Computed values

We ran DFT-LDA on Ti₃MoN₄ (R3̄m, No. 166) (+3% biaxial (0001) strain at constant perpendicular cell length) and found that its calculated band-gap energy is 0.0 eV. When the (101̄) surface of BiMnO(PO₄) (P2₁/c, No. 14) (O-terminated, with O, O and BiMn beneath, from the bulk band edges) is calculated with r2SCAN+U, the surface EA is 2.3 eV. When CuAlS2 (P63/mmc) (-1.2% uniaxial strain along [11-20]) is calculated with DFT (PBEsol), the lowest zone-centre optic mode frequency (negative when imaginary) is 21.82 cm⁻¹, the mean electronic dielectric constant ε_∞ is 7.140 and the long-wavelength index of refraction (isotropic average) is 2.672. In the lab, unstrained CuAlS2 (chalcopyrite, I-42d) shows a refractive index of 2.4. We ran r2SCAN+rVV10 on spinel CdSc₂Se₄(311) and found that its surface energy per unit area is 0.7 J m-2. We ran DFT (r2SCAN) on Sr₈CrRh₃O₁₆ (I4̄2m, No. 121) and found that its slope of ln(magnetic moment) vs. ln(volume) is 0.91 and its bulk modulus B is 139 GPa. We ran DFT (r2SCAN) on V₅Mn₄Co (P4/mmm, No. 123) and found that its V 3d partial density of states at the Fermi level per eV per V atom is 0.52, its Mn 3d partial density of states at the Fermi level per eV per Mn atom is 0.32 and its Co 3d partial density of states at the Fermi level per eV per Co atom is 0.19. We ran hybrid DFT (HSE06) on CaSnO₃(110) (Cmcm, No. 63) (9.0 Å slab) and found that its calculated band-gap energy is 3.2 eV. When bulk CaSnO3 (Pnma) is measured, the band gap is 4.4 eV (powder, diffuse reflectance). When Pd2Pt8Zn (C2/m) is calculated with DFT (r2SCAN), the ε_2^inter(3 eV) is 12 and the ε_2^inter(5 eV) is 4.8. When Hf₈CN (Fm3̄m, No. 225) is calculated with DFT (r2SCAN), the lowest zone-centre optic mode frequency (negative when imaginary) is 69.80 cm⁻¹. We ran r2SCAN+rVV10 shifted to the HSE06 gap on Tl₂AsHS₄ (P1, No. 1) and found that its refractive index (589 nm, 36° from c) is 2.71, its principal refractive index at 589 nm (axis close to the bc-plane normal) is 2.83 and its index of refraction at 22° to the b-axis for a wavelength of 589 nm is 2.91. We ran r2SCAN+rVV10 on C₈H₈ClN₃O₅Ru (P1̄, No. 2) and found that its calculated smallest direct gap is 2.64 eV. We ran DFT (r2SCAN) on La3Y4 (I4/mmm) and found that its magnetization M is 0.0 μB per atom.